formula; symmetry; system; functional; atomic volume [Å^3/atom]; lab value
silicon dioxide; P2₁2₁2₁; -1% isotropic strain within the (010) plane; non-SCC DFTB (tight binding); 13; unstrained SiO2 (P3221): volume = 13.03 Å³/atom (diffraction)
Ag₂Pt₅Pd; Immm; ε_[001] = +1.6%, uniaxial; PBEsol; 15; -
lead(II,IV) oxide; Pbam; -; r²SCAN+rVV10; 16; Pb3O4 (P42/mbc): volume = 18.20 Å³/atom (293 K, diffraction)
AgIrBa₂N; P4/mmm; -; r²SCAN+rVV10; 25; -
GaPdLa; P6̄m2; -; TPSS; 23; -
Pt₂MgSr₂; Immm; -; r²SCAN; 25; -
TiCe₂Tl₂S₆; C2/m; -; r²SCAN+rVV10; 27; -
CuNiBaSi; P6₃mc; -; r²SCAN; 20; -
AlW; P4/nmm; -; LDA; 15; -
ScIrZn4; F-43m; -; r²SCAN; 14; -
ordered Sr₀.₅Ca₀.₅ScNO; Pm; -; HSE06; 17; -
WSi2C3; P3m1; -; PET-OMAD-S (machine-learned potential); 11; -
CaPtCu; Pnma; -; r²SCAN+rVV10; 19; -
MgY2Cu2; P4/mbm; -; PET-OMAD-S (machine-learned potential); 21; volume = 21.76 Å³/atom (diffraction)
niobium subcarbide; P3̄m1; -; r²SCAN; 14; -
Pa₃LiK₃Se₈; R3̄m; -; r²SCAN+rVV10; 31; -
NbFeMg₃₀O₃₂; P4/mmm; -; r²SCAN+U; 9; -
Ni₇LuO₁₂; Im3̄; -; r²SCAN+U; 9; -
NbTiZrN₃; P3m1; -; vdW-DF3-opt1; 11; -
zinc(II) selenide; R3m; -; r²SCAN; 23; ZnSe (F-43m): volume = 22.76 Å³/atom (diffraction)
PdKCsCl₄; Pmmm; -3% isotropic strain within the (001) plane; r²SCAN; 32; -
Ti₂In₂O₇; C2/m; -2% isotropic strain within the (001) plane; PBEsol; 13; -
CuZr2O5; C2; -; r²SCAN; 11; -
ordered BaZn₂In₁.₅Al₀.₅; P4̄m2; -; r²SCAN; 25; -